DFT results

tetragonal CdI4Li2 (space group I-42m), start: r²SCAN by GW (G0W0 from r2SCAN) => computed band gap 5.02 eV
Lu2Y2GaN5 (space group R-3m) by optB88-vdW (remark: doubtful: the cell isn't fully relaxed) => computed band gap 0.49 eV
triclinic C5H11Cl2O3V (space group P-1) by hybrid DFT (HSE06) => computed band gap 3.41 eV
calomel (ClHg), cell and ions relaxed in r2SCAN+rVV10 by evGW0 => computed band gap 4.19 eV; vs experiment: band gap = 3.5 eV
SrBr3 (space group Pmmn) by r2SCAN+rVV10 => computed band gap 0.00 eV
trigonal Ba3Bi2O9Te (space group P-3c1) by hybrid DFT (HSE06) => computed band gap 3.11 eV
Np(PO4)F2 (space group Pmmn) by hybrid DFT (HSE06) => computed band gap 2.89 eV
RhPd14Sn (space group Amm2) by DFT (r2SCAN) => computed band gap 0.00 eV
rhombohedral C4CdMg3O12 (space group R32) by hybrid DFT (HSE06) => computed band gap 5.79 eV
corundum-type O3V2 (space group R-3c), biaxially strained by -2.4% in the (10-10) plane by OFR2 => computed band gap 0.00 eV; vs experiment: unstrained O3V2 (monoclinic, antiferromagnetic insulator, C2/c): band gap = 0.75 eV (single crystal, optical conductivity)
trigonal CdCrO6Pu (space group P-31c) by hybrid DFT (HSE06) => computed band gap 1.63 eV
triclinic H2I3Pu (space group P-1) by r2SCAN+rVV10 => computed band gap 0.82 eV
monoclinic C6H12N2S2 (space group P21/c) by r2SCAN+rVV10 => computed band gap 4.16 eV
SrPtAg (space group P21/c) by DFT (r2SCAN) => computed band gap 0.00 eV
monoclinic Mg2PaS6Tl3 (space group C2/m) by hybrid DFT (HSE06) => computed band gap 2.08 eV
monoclinic Al6La4O15 (space group C2/c) by evGW0 => computed band gap 8.15 eV
orthorhombic B4Ni2Ta (space group Immm), pressure: 1.5 GPa by HSE03 => computed band gap 0.00 eV
tetragonal ScTiZn2 (space group P4/mmm) by DFT (r2SCAN) => computed band gap 0.00 eV
trigonal Ag2Sn3 (space group P-3m1) by hybrid DFT (HSE06) => computed band gap 0.00 eV
C12H18O5 (space group Pc) by hybrid DFT (HSE06) => computed band gap 4.70 eV
triclinic C32H34N2O2S2 (space group P-1), pressure: 3 GPa by DD-PBE0 => computed band gap 1.89 eV
rhombohedral BaCoF6 (space group R-3m) by HISS => computed band gap 3.56 eV
orthorhombic Ag2S2SeSn (space group Cmc21) by HSE06+D3 => computed band gap 1.15 eV
LuScIn4S8 (space group C2/m) by r2SCAN+SOC => computed band gap 0.00 eV
tetragonal InN4PZn2 (space group I-4) by hybrid DFT (HSE06) => computed band gap 2.80 eV
tetragonal Ba2OTe (space group P4/nmm) by HSEsol => computed band gap 2.51 eV; vs experiment: band gap = 2.93 eV (single crystal, optical absorption edge)
orthorhombic InN4Sc2Y (space group Cmmm) by DFT (r2SCAN) => computed band gap 1.16 eV
orthorhombic As2BaZn2 by r2SCAN0 => computed band gap 1.60 eV; vs experiment: As2BaZn2 (tetragonal ThCr2Si2-type (beta), I4/mmm): band gap = 0.23 eV (ceramic, four-probe dc conductivity)
orthorhombic Cl5GeK2Li (space group Cmc21) by r2SCAN+rVV10 => computed band gap 3.17 eV
VAl12 (space group Im-3) by DFT (r2SCAN) => computed band gap 0.00 eV
rock-salt AgBr (space group Fm-3m) by GW (G0W0 from PBE) => computed band gap 1.74 eV; vs experiment: band gap = 2.5 eV (powder, UV-vis diffuse reflectance)
monoclinic F2Na15O18ReSn4 (space group P2) by r2SCAN+rVV10 => computed band gap 0.62 eV